crystal & symmetry & experimental value & theory & remark & result \\
\hline
C18H18ClNOS & P-1 & - & r²SCAN+rVV10 & - & n-type DOS effective mass 6.1 mₑ; conduction band effective density of states Nc at 300 K 3.8e+20 per cm³; spacing of the two lowest CBs 0.12 eV; hole mass 18 mₑ; mh* (DOS) 10 mₑ; effective density of states in the valence band at 300 K 8.5e+20 per cm³ \\
amorphous Be0.6Ga0.4O1.2 on 4H-SiC & - & - & r2SCAN & a learned potential made the glass & density ρ of the insulating film 3.628 g/cc; ε_inf (insulator) 2.887 \\
VAl7Si8O28 & P1 & - & r2SCAN & - & crystal density 3.23 g/cc; energy relative to competing phases 19 meV/atom; atomization energy per atom 6.43 eV per atom \\
In2Au7SrSi2 & C2/m & - & r2SCAN & - & unsigned quadrupole coupling constant (QCC) of In 304 MHz; maximum indium nuclear quadrupole resonance (NQR) frequency 50.6 MHz; EFG tensor eigenvalue Vzz for Si 1.99 ×10²¹ V/m²; asymmetry parameter η of the Si EFG tensor 0.28 \\
NiPrGe & Pnma & - & r2SCAN & - & ρλ figure of merit along the worst transport axis 22.3 ×10⁻¹⁶ Ω m² \\
BaTe2O6 & Cmcm & bulk modulus 88 GPa (synchrotron X-ray diffraction in a diamond-anvil cell) & r2SCAN & - & modulus of rigidity (G) 38.2 GPa; tensile modulus 100 GPa; transverse contraction ratio 0.31; crystal density 6.12 g/cc; inverse volume compressibility 77.8 GPa; universal elastic anisotropy (AU) 3.2 \\
Bi2Ba5Sb & Pbam & - & r²SCAN+rVV10 & - & avg. Bader charge (Ba) 1.14 e; avg. Bader charge (Bi) -1.88 e; avg. Bader charge (Sb) -1.91 e \\
Rh4HfLa2Ge3 & P-4m2 & - & r2SCAN & - & theoretical energy band gap 0.00 eV \\
BiAsO3 & P21/m & - & a calculation of effective masses (r²SCAN on HSE06's structure, without spin-orbit coupling) & - & energy separation between the highest and second-highest valence bands at the VBM k-point 0.22 eV \\
GaRbS2 & C2/c & - & r²SCAN+rVV10 & - & one-dimensional r.m.s. amplitude of vibration of rubidium atoms at 298 K 0.146 Å; one-dimensional r.m.s. amplitude of vibration of gallium atoms at 298 K 0.104 Å; one-dimensional r.m.s. amplitude of vibration of sulfur atoms at 298 K 0.120 Å \\
BaCaVO9P2 & P21/c & - & r²SCAN+U & - & b-axis electron effective mass 15 mₑ; electron mass parallel to the a-axis 24 mₑ \\
C32H22As2N4O2 & P-1 & - & r²SCAN+SOC & - & spin-orbit-induced spin splitting in the valence band 0.00 meV; valence-band linear Rashba/Dresselhaus spin-splitting coefficient 0.00 eV Å; conduction-band spin splitting Δc 0.00 meV; spin-splitting strength α in the conduction band 0.00 eV Å \\